Calculated properties

Formula  Symmetry  Case  Theory  Remark  Result  measured
Cc Cu2GeSe3(010) on P-4m2 Si3Ge(112) [diamond structure (110)]  -  -  r2SCAN+rVV10 with HSE06 band edges  -  valence offset (film less substrate) 0.0667 eV; conduction offset (film less substrate) -0.275 eV  -
Ta2Ge  I4/mcm  -  PBEsol + SOC  -  resistivity at 300 K 80.0 μΩ cm  Ta2Ge (phase not stated): resistivity = 330 μΩ cm (298 K)
C5H12ClNO2  P21  -  r2SCAN+rVV10 shifted to the HSE06 gap  -  onset of direct absorption at 1 per μm 6.75 eV; calculated onset above band gap 0.10 eV; onset of direct absorption at 10 per μm 8.05 eV; direct absorption at 589 nm 0.00 per μm; efficiency of an ideal solar cell 0.5 μm thick by direct absorption 0.0 %  -
MnB4  Pnnm  dilute Cu solute  DFT-r2SCAN  it replaces B  heat of solution at saturation 2.45 eV; change of volume 7.0 Å³ per solute atom  -
Ta-Mn-Zn compound Ta3Mn8Zn  P3m1  -  DFT-r2SCAN  -  mean Bader basin volume (Ta) 16.3 Å³; mean Bader basin volume (Mn) 13.0 Å³; mean Bader basin volume (Zn) 13.9 Å³  -
La3MoO6 (lanthanum molybdenum oxide)  R-3  300 K  r2SCAN+U  -  frequency below which heat is carried (50%) 45 cm-1; frequency below which heat is carried (90%) 121 cm-1  -
ZrAg/c-BN (110) Schottky contact  -  -  DFT-r2SCAN  -  interface energy 2.40 J/m²  -
Sr-Ca-Mg compound Sr2Ca3Mg3  Immm  -  DFT-r2SCAN  -  volume 37.1 Å³/atom  -
Ta-W-Mo compound Ta2WMo6  C2/m  (110) surface, 8.4-Å-thick slab  DFT-HSE06  doubtful: it includes the strain energy of another functional's geometry  surface energy 3.52 J/m2  -
RbKHfS3  C2/c  -  r2SCAN+rVV10  -  energy above hull 34 meV/atom; cohesive energy 4.65 eV/atom; density 3.74 g/cm³; formation energy with spin-orbit coupling -1.700 eV/atom  -
wurtzite-stannite Ag2HgSe4Sn  -  -1% [001] uniaxial strain  SOGGA  -  volume 26.9 Å³/atom  unstrained Ag2HgSe4Sn (Pmn21): volume = 27.13 Å³/atom (diffraction)
Al2AsSb  P-4m2  aluminum monovacancy (V_Al)  r2SCAN+rVV10 with HSE06 band edges  further charges may be stable  transition level above valence band (+1/0) 0.12 eV; transition level below conduction band (+1/0) 1.21 eV; transition level above valence band (0/-1) 0.36 eV; transition level below conduction band (0/-1) 0.97 eV; transition level above valence band (-1/-2) 0.98 eV; transition level below conduction band (-1/-2) 0.35 eV  -
melt-quenched amorphous Ge5As21Te74  -  -  r2SCAN+rVV10  a learned potential made the glass; this method failed its lab check; its conductivities tend to be low  Allen-Feldman thermal conductivity (100 K) 0.122 W/(m K); Allen-Feldman thermal conductivity (150 K) 0.126 W/(m K); Allen-Feldman thermal conductivity (200 K) 0.127 W/(m K); Allen-Feldman thermal conductivity (250 K) 0.128 W/(m K); Allen-Feldman thermal conductivity (400 K) 0.129 W/(m K); Allen-Feldman thermal conductivity (500 K) 0.129 W/(m K)  -
Na2CaPbO4 (sodium calcium lead oxide)  P2/m  -  DFT-r2SCAN  -  energy above hull 23 meV/atom; cohesive energy 4.20 eV/atom; density 5.53 g/cm³; formation energy with spin-orbit coupling -1.872 eV/atom  -
LiCuH (lithium copper hydride)  P4/mmm  -  DFT-HSE06  -  volume 9.5 Å³/atom  -
Al4Cr2O9 (aluminum chromium oxide)  P-3c1  (0001) surface, outermost layer Al, subsurface 3 O, from the bulk band edges  DFT-HSE06  -  surface electron affinity 1.52 eV  -